First-principles data

SrCa₃Ag in Pm3̄m was studied in PET-OMAD-S (machine-learned potential), where its lowest zone-centre optic mode frequency (negative when imaginary) equals -32.96 cm-1. Within SevenNet-l3i5 (machine-learned potential), FePt₃Ni₈ in P2/m is found to have a G_H of 76.69 GPa, a Young's modulus E in the Hill approximation of 204.5 GPa, a ν (Hill average) of 0.333, an aggregate compressional wave velocity V_P of 4.918 km s⁻¹, a v_t (polycrystal) of 2.460 km s⁻¹ and a θ_D from the mean sound velocity of 357.6 K. Cs₂TlNiOF₅ in I4mm was studied in r²SCAN+U, where its effective mass of electrons equals 0.65 m0. Experimentally, CuGaTe2 (I-42d) has a bulk modulus of 44 GPa (chalcopyrite). Within PET-MAD, Reuss's bound at 300 K, on a structure that the potential relaxed and DFT didn't, chalcopyrite CuGaTe₂ is found to have a bulk modulus B_0 of 50 GPa. the LiOH(001)/Cu₂ZnSnS₄(001) interface was studied in r²SCAN+rVV10 with HSE06 band edges, where its ΔE_v (LiOH relative to Cu₂ZnSnS₄) equals -3.31 eV and its ΔE_c (LiOH relative to Cu₂ZnSnS₄) equals 1.55 eV. Within DFT (r2SCAN), InGa3N4 in Cm is found to have a Froehlich coupling parameter of the electron polaron of 0.359, an electron polaron binding energy of 30 meV, a m*_pol (electron) of 0.15 m0, a hole Fröhlich coupling constant of 1.05, a hole polaron binding energy of 89 meV and a mean longitudinal optical phonon energy of 84 meV. Within DFT (r2SCAN), shirokshinite (KNaMg₂Si₄O₁₀F₂) is found to have a phonon free energy F_ph(50 K) of 87 meV atom⁻¹, a phonon free energy F_ph(100 K) of 86 meV atom⁻¹, a phonon free energy F_ph(200 K) of 79 meV atom⁻¹, a phonon free energy F_ph(298 K) of 66 meV atom⁻¹, a phonon free energy F_ph(600 K) of -7 meV atom⁻¹ and a phonon free energy F_ph(1000 K) of -155 meV atom⁻¹. Y₂PtSe in Cmcm was studied in DFT (r2SCAN), where its ε_1 at 633 nm equals 4.0 and its absorptive part ε_2 of the complex permittivity for 633 nm light equals 6.5. Within hybrid DFT (HSE06), MgBe8C3N2 in I-4m2 is found to have a calculated minimum direct band gap of 2.60 eV. Within r²SCAN+rVV10, C₁₂H₂₁NO₃S in P2₁ is found to have an energy above the convex hull of 168 meV atom⁻¹, an atomisation energy per atom of 4.39 eV atom⁻¹ and a ρ_calc of 1.32 g/cm³. In the lab, HgS (F-43m) shows an optical gap of 0.54 eV (film, absorption edge from transmission and reflection). Within HSE06+D3, zincblende HgS is found to have a calculated VBM–CBM gap of 0.43 eV. Within hybrid DFT (HSE06), a Nᵢ center in non-crystalline Hf₃₃.₃₃O₆₆.₆₇ (remark: this method missed its lab check; a learned potential made the glass) is found to have a standard deviation over sites of the vertical charge transition level above the VBM, charge 0 to +1 of 0.59 eV, a standard deviation over sites of the vertical charge transition level above the VBM, charge 0 to -1 of 0.32 eV, a standard deviation over sites of the vertical charge transition level above the VBM, charge -1 to 0 of 0.31 eV, a standard deviation over sites of the vertical charge transition level above the VBM, charge -2 to -1 of 0.35 eV, a standard deviation over sites of the vertical charge transition level above the VBM, charge -2 to -3 of 0.29 eV and a standard deviation over sites of the vertical charge transition level above the VBM, charge -3 to -2 of 0.28 eV. Within DFT (r2SCAN), a-Co₆₆P₂₁Ti₁₃ (remark: a learned potential made the glass) is found to have a volumetric mass density of 7.468 g/cm³, an average coordination number of 11.99, an average bond length of 2.527 Å and a ΔE_f of -0.294 eV atom⁻¹. Within DFT (r2SCAN), Ti₅Co₂ in C2/c is found to have a net magnetic moment μ of 0.00 μ_B/atom. Rb₆Ag₂O in P6₃mc was studied in DFT (r2SCAN), where its number of electrons per f.u. not assigned to any atom equals 0.07. Within r²SCAN with HSE06 band edges, an Yb_Pb center in Pb₅Zr₄TiO₁₅ in Cm (Wyckoff position 2a (-0.0, 0, 0.41)) is found to have a no-phonon line energy for hole trapping by the defect in charge state 0 of 2.46 eV.